DFT results

compound & symmetry & system & functional & remark & result & expt. \\
\hline
hexagonal BaNi$_{2}$Al$_{9}$ intermetallic & P6/mmm & - & r2SCAN & - & quadrupole coupling size (Ni) 6.96 MHz; highest NQR line (Ni) 3.48 MHz & - \\
cubic diamond (C) & - & substitutional Pd impurity (Pd$_\text{C}$), defect formation energy minimized over growth conditions & r2SCAN with HSE06 band edges & - & formation energy with Fermi level at valence band top (charge +2) 8.58 eV; formation energy with Fermi level at valence band top (charge +1) 9.77 eV; formation energy with Fermi level at valence band top (charge 0) 12.25 eV; formation energy with Fermi level at valence band top (charge -1) 16.01 eV; formation energy with Fermi level at valence band top (charge -2) 20.98 eV & - \\
orthorhombic potassium gallium antimonide KGaSb$_{4}$ & Pnma & - & strained cells' stresses (r2SCAN) & - & longitudinal modulus, as AMSET was given it 46 GPa & - \\
C15 DyMn$_{2}$ & - & - & r2SCAN & - & bulk modulus 56 GPa & bulk modulus = 63.2 GPa (C15) \\
Sc8Hf & I4/mmm & - & r2SCAN & - & mean Bader charge (Sc) 0.47 e & - \\
NaCaP & P4/nmm & - & PET-MAD-S 1.6 (machine-learned potential) & - & lowest optical phonon at the zone centre (negative if imaginary) 130.0 cm⁻¹; mean lattice thermal conductivity at 300 K 4.525 W/(m K); lattice thermal conductivity across the c axis at 300 K 4.301 W/(m K); lattice thermal conductivity along the c axis at 300 K 4.974 W/(m K); mean lattice thermal conductivity at 300 K with a single isotope of each element 4.559 W/(m K) & - \\
amorphous AlN & - & N monovacancy (V$_\text{N}$) & HSE06 & this method failed its lab check in oxides; a learned potential made the glass & standard deviation over sites of the transition level above valence band (+3/+2) 0.57 eV; standard deviation over sites of the transition level above valence band (+2/+1) 0.54 eV; standard deviation over sites of the transition level above valence band (+1/0) 0.37 eV; standard deviation over sites of the transition level above valence band (0/-1) 0.25 eV; standard deviation over sites of the transition level above valence band (+3/+1) 0.52 eV & - \\
KIrH2Cl8 & P-1 & - & r2SCAN+rVV10 shifted to the HSE06 gap & - & computed onset above band gap 0.02 eV; onset of direct absorption at 10 per μm 1.22 eV; efficiency of an ideal solar cell 0.5 μm thick by direct absorption 32.0 % & - \\
tetragonal Pd$_{5}$AgZn$_{4}$ intermetallic & P4/mmm & - & r2SCAN & - & colour CIELAB (L*) 81; colour CIELAB (a*) 3; colour CIELAB (b*) 7; colour CIELAB (C*) 8 & - \\
Cr4InGaC2 & P-6m2 & - & r2SCAN & - & elastic constant (C11) 245 GPa; elastic constant (C12) 76.4 GPa; elastic constant (C13) 52.4 GPa; elastic constant (C33) 239 GPa; elastic constant (C44) 84.5 GPa & - \\
monoclinic cesium actinium scandium telluride Cs$_{2}$AcScTe$_{4}$ & P2/m & - & r2SCAN+rVV10 & - & distance to the next valence band 0.00 eV & - \\
Mo$_{0.25}$W$_{0.75}$Se$_{2}$/SnSb$_{2}$Te$_{4}$ heterobilayer & - & - & HSE06 with r2SCAN's spin-orbit shift & - & computed lower sheet's gap 0.585 eV; computed upper sheet's gap 1.74 eV & - \\
cubic Laves phase YIr$_{2}$ & - & - & r2SCAN0 & - & formation energy -0.94 eV/atom & formation enthalpy = -178 kJ/mol, or -0.616 eV per atom (by direct-synthesis calorimetry) \\
PdTe4 & C2/m & - & r2SCAN+rVV10 & - & density 7.66 g/cm³; energy above competing phases 47 meV/atom; cohesive energy 3.05 eV/atom; states at Fermi level 0.54 per eV per atom & - \\
Bi2PdIrO8 & P2/m & - & r2SCAN & - & net magnetic moment 0.00 μB/atom & - \\
Sc3Ag4Ge2Si2 & Immm & - & r2SCAN & - & states at the Fermi level 0.24 per eV per atom & - \\
Y2FeC2 & C2/m & - & r2SCAN & doubtful & lowest optical phonon at the zone centre (negative if imaginary) 125.7 cm⁻¹ & - \\
tetragonal LuOBr & P4/nmm & electrons as charge carriers & HSE06 with spin–orbit coupling & - & Seebeck coefficient at 300 K (doping 1e+18 per cm³) -436 μV/K; Seebeck coefficient at 300 K (doping 1e+19 per cm³) -241 μV/K; Seebeck coefficient at 300 K (doping 1e+20 per cm³) -82 μV/K; Seebeck coefficient at 300 K (doping 1e+21 per cm³) -25 μV/K & - \\
CaPdF6 & P-31c & - & r2SCAN & - & rms displacement at 298 K (Ca, c) 0.107 Å; rms displacement at 298 K (Ca, perpendicular to c) 0.123 Å; rms displacement at 298 K (Pd, c) 0.089 Å; rms displacement at 298 K (Pd, perpendicular to c) 0.105 Å; rms displacement at 298 K (F, c) 0.142 Å; rms displacement at 298 K (F, perpendicular to c) 0.145 Å & - \\
VNi2Ir2 & C2/m & - & r2SCAN & - & resistivity times mean free path along worst axis 8.92 ×10⁻¹⁶ Ω m²; spin polarisation of current 3 % & - \\
CdInGaSe2Te2 & C2 & -1.2% uniaxial strain along [001] & r2SCAN & - & longest distance from In to its first shell of neighbours 2.798 Å; mean transverse strain 0.417 % & - \\
triclinic KUH$_{2}$Br$_{8}$ & P$\bar{1}$ & - & r2SCAN+rVV10 shifted to the HSE06 gap & - & refractive index at long wavelengths 1.84; electronic permittivity 3.37; refractive index at 589 nm 1.91; birefringence at long wavelengths 0.070; birefringence at 589 nm 0.071; Abbe number 14 & - \\
hexagonal C(0001)/NaInS$_{2}$(10$\bar{1}$4) & - & - & r2SCAN+rVV10 & - & shortest distance across 3.48 Å; interface dipole -0.34 eV & - \\
MnWSiS6 & P-1 & - & r2SCAN+rVV10 & - & density 3.86 g/cm³; energy above competing phases 118 meV/atom; cohesive energy 4.61 eV/atom & - \\
MgCo4In6 & I-42m & - & r2SCAN & - & volume 19.5 Å³/atom & - \\
cuprite-type Ag$_{2}$O & - & interstitial Li (Li$_\text{i}$), atomic chemical potentials pinned by the products of host decomposition & r2SCAN with HSE06 band edges & - & formation energy with Fermi level at valence band top (charge +1) 0.89 eV; formation energy with Fermi level at valence band top (charge 0) 1.89 eV & - \\
tetragonal tin telluride SnTe & P4$_{2}$/mmc & - & r2SCAN & - & volume 37.2 Å³/atom & SnTe (Fm-3m): volume = 31.55 Å³/atom (diffraction) \\
UBi2 & Pnma & - & PBEsol & - & lowest optical phonon at the zone centre (negative if imaginary) 27.28 cm⁻¹ & - \\
orthorhombic copper zinc tin oxide CuZnSnO$_{4}$ & Imma & - & r2SCAN & - & rms displacement along one axis at 298 K (Cu) 0.075 Å; rms displacement along one axis at 298 K (Zn) 0.078 Å; rms displacement along one axis at 298 K (Sn) 0.062 Å; rms displacement along one axis at 298 K (O) 0.076 Å & - \\
Ba6UO8 & Fm-3m & - & r2SCAN+U & - & site moments (U) 1.02 μB & - \\
CsSeCN & Pnma & C vacancy & r2SCAN+rVV10 with HSE06 band edges & - & zero phonon line (hole capture at charge -1) 3.07 eV & - \\
tetragonal hafnium titanium copper silicide HfTiCu$_{2}$Si$_{4}$ & P4mm & - & r2SCAN & - & electrons per atom (filled shells, Si 3p) 2.9; band centre from the Fermi level (filled shells, Si 3p) -3.57 eV & - \\